Calculated properties

According to PET-OMAD-S (machine-learned potential), L12 PdCu3 in Pm-3m has a lowest ω_opt(Γ) (< 0 if imaginary) of 147.2 cm^-1, a coefficient of linear expansion at room temperature averaged over the three principal axes of 13.92 10⁻⁶/K, a Grüneisen γ(300 K) of 2.143, a Cp (300 K) of 97.04 J/(mol K) and a third-law entropy at 298.15 K of 133.28 J/(mol K).
According to PET-OMAD-S (machine-learned potential), pyrite-type FeTe2 in Pa-3 has a lowest ω_opt(Γ) (< 0 if imaginary) of 94.32 cm^-1, a coefficient of linear expansion at room temperature averaged over the three principal axes of 7.994 10⁻⁶/K, a Grüneisen γ(300 K) of 1.340, a Cp (300 K) of 71.01 J/(mol K) and a third-law entropy at 298.15 K of 96.57 J/(mol K). As measured, FeTe2 (Pnnm) has a heat capacity of 73.65 J/(mol K) (298.15 K, calorimetry) and a standard entropy of 100.2 J/(mol K) (298.15 K, calorimetry).
According to DFT-PBEsol, D022 NbAl3 has a lowest ω_opt(Γ) (< 0 if imaginary) of 174.4 cm^-1, a coefficient of linear expansion at room temperature averaged over the three principal axes of 8.718 10⁻⁶/K, a CTE perpendicular to c at room temperature of 8.163 10⁻⁶/K, a linear thermal expansion coefficient parallel to the c axis at room temperature of 9.829 10⁻⁶/K, a Grüneisen γ(300 K) of 1.509 and a Cp (300 K) of 88.48 J/(mol K).
According to PET-OMAD-S (machine-learned potential), Cs2AgSbCl6 double perovskite in No. 225 has a lowest ω_opt(Γ) (< 0 if imaginary) of 20.93 cm^-1, a coefficient of linear expansion at room temperature averaged over the three principal axes of 27.86 10⁻⁶/K, a Grüneisen γ(300 K) of 1.810, a Cp (300 K) of 254.4 J/(mol K) and a third-law entropy at 298.15 K of 501.2 J/(mol K).
According to DFT-PBEsol, TlBiS2 in No. 166 has a lowest ω_opt(Γ) (< 0 if imaginary) of 42.87 cm^-1, a coefficient of linear expansion at room temperature averaged over the three principal axes of 19.38 10⁻⁶/K, a Grüneisen γ(300 K) of 1.807, a Cp (300 K) of 99.36 J/(mol K) and a third-law entropy at 298.15 K of 179.08 J/(mol K).
According to DFT-PBEsol, antifluorite Mg2Sn in Fm-3m has a lowest ω_opt(Γ) (< 0 if imaginary) of 190.8 cm^-1, a coefficient of linear expansion at room temperature averaged over the three principal axes of 16.05 10⁻⁶/K, a Grüneisen γ(300 K) of 1.378, a Cp (300 K) of 72.33 J/(mol K) and a third-law entropy at 298.15 K of 103.02 J/(mol K). In the lab, it shows a linear thermal expansion coefficient of 15 10⁻⁶/K (293 K), a Grüneisen parameter of 1.27 (high-temperature value, thermal expansion), a heat capacity of 72.5 J/(mol K) (300 K) and a standard entropy of 24.25 cal/(mol K) (298 K).
According to PET-OMAD-S (machine-learned potential), CdZnS2 in No. 160 has a lowest ω_opt(Γ) (< 0 if imaginary) of 53.36 cm^-1, a coefficient of linear expansion at room temperature averaged over the three principal axes of 5.637 10⁻⁶/K, a Grüneisen γ(300 K) of 0.641, a Cp (300 K) of 91.84 J/(mol K) and a third-law entropy at 298.15 K of 131.12 J/(mol K).
According to PET-OMAD-S (machine-learned potential), NiAs-type TiAs in No. 194 has a lowest ω_opt(Γ) (< 0 if imaginary) of 180.6 cm^-1, a coefficient of linear expansion at room temperature averaged over the three principal axes of 12.58 10⁻⁶/K, a CTE perpendicular to c at room temperature of 43.63 10⁻⁶/K, a linear thermal expansion coefficient parallel to the c axis at room temperature of -49.53 10⁻⁶/K, a Grüneisen γ(300 K) of 1.825 and a Cp (300 K) of 46.96 J/(mol K).
According to DFT-PBEsol, CaPd2Ge2 in No. 139 has a lowest ω_opt(Γ) (< 0 if imaginary) of 78.04 cm^-1, a coefficient of linear expansion at room temperature averaged over the three principal axes of 15.56 10⁻⁶/K, a Grüneisen γ(300 K) of 2.081, a Cp (300 K) of 124.50 J/(mol K) and a third-law entropy at 298.15 K of 187.10 J/(mol K). As measured, it has a heat capacity of 123 J/(mol K) (ThCr2Si2-type tetragonal, single crystal, 300 K, relaxation calorimetry).
According to DFT-PBEsol, defect chalcopyrite HgAl2Se4 has a lowest ω_opt(Γ) (< 0 if imaginary) of 50.05 cm^-1, a coefficient of linear expansion at room temperature averaged over the three principal axes of 8.820 10⁻⁶/K, a Grüneisen γ(300 K) of 0.640, a Cp (300 K) of 161.84 J/(mol K) and a third-law entropy at 298.15 K of 255.15 J/(mol K).
At the DFT-PBEsol level, Li2O in No. 225 shows a lowest ω_opt(Γ) (< 0 if imaginary) of 450.6 cm^-1, a coefficient of linear expansion at room temperature averaged over the three principal axes of 19.27 10⁻⁶/K, a Grüneisen γ(300 K) of 1.362, a Cp (300 K) of 53.40 J/(mol K) and a third-law entropy at 298.15 K of 36.42 J/(mol K). As measured, Li2O (Fm-3m) has a linear thermal expansion coefficient of 33.6 10⁻⁶/K (300 to 1280 K, mean linear coefficient), a heat capacity of 54.1 J/(mol K) (298 K) and a standard entropy of 37.6 J/(mol K) (cubic, 298.15 K).
According to DFT-PBE, hcp Hf has a lowest ω_opt(Γ) (< 0 if imaginary) of 82.73 cm^-1, a coefficient of linear expansion at room temperature averaged over the three principal axes of 7.077 10⁻⁶/K, a Grüneisen γ(300 K) of 1.242, a Cp (300 K) of 25.24 J/(mol K) and a third-law entropy at 298.15 K of 45.33 J/(mol K). As measured, Hf (P63/mmc) has a linear thermal expansion coefficient of 5.9 10⁻⁶/K (hcp), a Grüneisen parameter of 0.98, a heat capacity of 26.2 J/(mol K) (273 to 373 K, mean over range) and a standard entropy of 10.41 cal/(mol K) (hexagonal, 298 K).
According to DFT-PBEsol, AgCuAl2 in No. 10 has a lowest ω_opt(Γ) (< 0 if imaginary) of 103.7 cm^-1, a coefficient of linear expansion at room temperature averaged over the three principal axes of 18.15 10⁻⁶/K, a Grüneisen γ(300 K) of 2.280, a Cp (300 K) of 97.60 J/(mol K) and a third-law entropy at 298.15 K of 132.60 J/(mol K).
According to DFT-PBEsol, TaP in No. 187 has a lowest ω_opt(Γ) (< 0 if imaginary) of 346.8 cm^-1, a coefficient of linear expansion at room temperature averaged over the three principal axes of 4.995 10⁻⁶/K, a Grüneisen γ(300 K) of 1.358, a Cp (300 K) of 43.64 J/(mol K) and a third-law entropy at 298.15 K of 48.68 J/(mol K).
According to DFT-PBEsol, HfSiSe in No. 129 has a lowest ω_opt(Γ) (< 0 if imaginary) of 96.26 cm^-1, a coefficient of linear expansion at room temperature averaged over the three principal axes of 8.893 10⁻⁶/K, a Grüneisen γ(300 K) of 1.538, a Cp (300 K) of 69.00 J/(mol K) and a third-law entropy at 298.15 K of 85.62 J/(mol K).
According to DFT-PBEsol, tetragonal GeS2 in I-42d has a lowest ω_opt(Γ) (< 0 if imaginary) of 90.63 cm^-1, a coefficient of linear expansion at room temperature averaged over the three principal axes of 13.24 10⁻⁶/K, a Grüneisen γ(300 K) of 0.484, a Cp (300 K) of 66.54 J/(mol K) and a third-law entropy at 298.15 K of 89.04 J/(mol K). When GeS2 (amorphous) is measured, the linear thermal expansion coefficient is 7 10⁻⁶/K. When GeS2 (phase not stated) is measured, the heat capacity is 15.702 cal/(mol K) (298 K) and the standard entropy is 87.4 J/(mol K) (298 K).
At the PET-OMAD-S (machine-learned potential) level, Rh2CuAl in No. 123 shows a lowest ω_opt(Γ) (< 0 if imaginary) of 96.59 cm^-1, a coefficient of linear expansion at room temperature averaged over the three principal axes of 10.58 10⁻⁶/K, a Grüneisen γ(300 K) of 2.123, a Cp (300 K) of 93.40 J/(mol K) and a third-law entropy at 298.15 K of 116.00 J/(mol K).
At the DFT-PBEsol level, pyrite-type OsSe2 shows a lowest ω_opt(Γ) (< 0 if imaginary) of 120.8 cm^-1, a coefficient of linear expansion at room temperature averaged over the three principal axes of 6.210 10⁻⁶/K, a Grüneisen γ(300 K) of 1.549, a Cp (300 K) of 69.72 J/(mol K) and a third-law entropy at 298.15 K of 84.51 J/(mol K).
At the PET-OMAD-S (machine-learned potential) level, ZrMoC2 in No. 187 shows a lowest ω_opt(Γ) (< 0 if imaginary) of 169.0 cm^-1, a coefficient of linear expansion at room temperature averaged over the three principal axes of 5.753 10⁻⁶/K, a CTE perpendicular to c at room temperature of 6.803 10⁻⁶/K, a linear thermal expansion coefficient parallel to the c axis at room temperature of 3.651 10⁻⁶/K, a Grüneisen γ(300 K) of 1.741 and a Cp (300 K) of 72.68 J/(mol K).
According to DFT-PBEsol, half-Heusler MgNiSb in No. 216 has a lowest ω_opt(Γ) (< 0 if imaginary) of 178.5 cm^-1, a coefficient of linear expansion at room temperature averaged over the three principal axes of 13.15 10⁻⁶/K, a Grüneisen γ(300 K) of 1.697, a Cp (300 K) of 72.30 J/(mol K) and a third-law entropy at 298.15 K of 95.01 J/(mol K).
According to DFT (LDA), CdGeN2 in No. 166 has a lowest ω_opt(Γ) (< 0 if imaginary) of 84.98 cm^-1, a coefficient of linear expansion at room temperature averaged over the three principal axes of 10.22 10⁻⁶/K, a CTE perpendicular to c at room temperature of 9.899 10⁻⁶/K, a linear thermal expansion coefficient parallel to the c axis at room temperature of 10.87 10⁻⁶/K, a Grüneisen γ(300 K) of 2.027 and a Cp (300 K) of 81.28 J/(mol K).
According to DFT-PBEsol, BaS3 in P-421m has a lowest ω_opt(Γ) (< 0 if imaginary) of 78.63 cm^-1, a coefficient of linear expansion at room temperature averaged over the three principal axes of 20.20 10⁻⁶/K, a Grüneisen γ(300 K) of 1.547, a Cp (300 K) of 93.76 J/(mol K) and a third-law entropy at 298.15 K of 133.68 J/(mol K).
According to DFT-PBEsol, BaSi in No. 63 has a lowest ω_opt(Γ) (< 0 if imaginary) of 74.27 cm^-1, a coefficient of linear expansion at room temperature averaged over the three principal axes of 12.17 10⁻⁶/K, a Grüneisen γ(300 K) of 1.004, a Cp (300 K) of 48.28 J/(mol K) and a third-law entropy at 298.15 K of 77.46 J/(mol K).
At the PET-OMAD-S (machine-learned potential) level, L12 Ni3Ge in No. 221 shows a lowest ω_opt(Γ) (< 0 if imaginary) of 173.0 cm^-1, a coefficient of linear expansion at room temperature averaged over the three principal axes of 12.05 10⁻⁶/K, a Grüneisen γ(300 K) of 2.143, a Cp (300 K) of 94.60 J/(mol K) and a third-law entropy at 298.15 K of 115.68 J/(mol K).